Calculated properties

HSE06 gives Na2AlRhO4 (C2/m) a calculated smallest direct gap of 3.68 eV.

HSE06 gives Rb10Se4S (#87) a calculated smallest direct gap of 2.80 eV and a calculated E_g^SOC of 2.70 eV.

HSE06 predicts that SnGe2O6 (#15) has a calculated smallest direct gap of 4.33 eV, a calculated E_g^SOC of 4.22 eV and a calculated smallest direct gap including spin–orbit coupling (SOC) of 4.33 eV.

HSE06 predicts that BaSn2Cl6 (#12) has a calculated smallest direct gap of 4.00 eV, a calculated E_g^SOC of 3.92 eV and a calculated smallest direct gap including spin–orbit coupling (SOC) of 3.94 eV.

HSE06 gives SrCu2S2 (Fddd) a calculated smallest direct gap of 1.93 eV and a calculated E_g^SOC of 1.92 eV.

r²SCAN predicts that BaMo2TeO9 (#4) has a calculated smallest direct gap of 3.19 eV and a calculated E_g^SOC of 3.12 eV.

HSE06 gives CaYAgSe3 (#12) a calculated smallest direct gap of 1.46 eV and a calculated E_g^SOC of 1.39 eV.

HSE06 gives MoO2 (#62) a calculated smallest direct gap of 1.64 eV and a calculated E_g^SOC of 1.64 eV.

GW (G0W0@r2SCAN) predicts that cubic ZnIn2S4 has a calculated smallest direct gap of 2.70 eV, a Z(VBM) of 0.76, a quasiparticle weight at the conduction band minimum of 0.80, a calculated E_g^SOC of 2.58 eV and a calculated smallest direct gap including spin–orbit coupling (SOC) of 2.69 eV. As measured, it has a band gap of 2.4 eV (spinel, 80 K, photoluminescence and resonant Raman). As measured, ZnIn2S4 (hexagonal, P63mc) has a band gap of 2.4 eV (powder, UV-vis diffuse reflectance).

HSE06 predicts that Na2Cd2Se2S (#12) has a calculated smallest direct gap of 2.20 eV and a calculated E_g^SOC of 2.14 eV.

HSE06 predicts that CuCNH2S2 (P212121) has a calculated smallest direct gap of 2.84 eV and a calculated E_g^SOC of 2.73 eV.

HSE06 predicts that Ba2CuUO6 (#87) has a calculated smallest direct gap of 3.16 eV and a calculated E_g^SOC of 3.04 eV.

HSE06 predicts that K2ZrO3 (#62) has a calculated smallest direct gap of 5.29 eV and a calculated E_g^SOC of 5.28 eV.

HSE06 predicts that CdFeF5 (#15) has a calculated smallest direct gap of 4.57 eV.

HSE06 gives MnMoTeO6 (#18) a calculated smallest direct gap of 3.34 eV and a calculated E_g^SOC of 3.23 eV.

HSE06 predicts that BaCaCoN2 (#12) has a calculated smallest direct gap of 1.62 eV.

vdW-DF3-opt2 gives K2Ce(PO4)2 (#141) a calculated smallest direct gap of 1.53 eV. Experimentally, K2Ce(PO4)2 (P21/c) has a band gap of 2.46 eV (optical absorption).

HSE06 gives BaMn2Sb2 (I4/mmm) a calculated smallest direct gap of 1.16 eV. Experiment gives it a band gap of 0.41 eV (tetragonal ThCr2Si2-type, four-probe electrical resistivity).

HSE06 predicts that TlLaTeSe (F-43m) has a calculated smallest direct gap of 2.43 eV.

G0W0@r2SCAN, plus r2SCAN's shift by spin-orbit coupling predicts that La10OSe14 (#142) (lattice parameters and atomic positions from r2SCAN+rVV10) has a calculated smallest direct gap of 2.73 eV.

r²SCAN predicts that Ba3Ac2PuN6 (#12) has a calculated smallest direct gap of 0.25 eV and a calculated E_g^SOC of 0.21 eV.

HSE06 predicts that delta1-LiZnPO4 has a calculated smallest direct gap of 6.27 eV and a calculated E_g^SOC of 6.27 eV.

HSE06 predicts that HfGeSe4 (#14) has a calculated smallest direct gap of 1.39 eV.

r²SCAN gives RaTa6O16 (#38) a calculated smallest direct gap of 3.46 eV and a calculated E_g^SOC of 2.67 eV.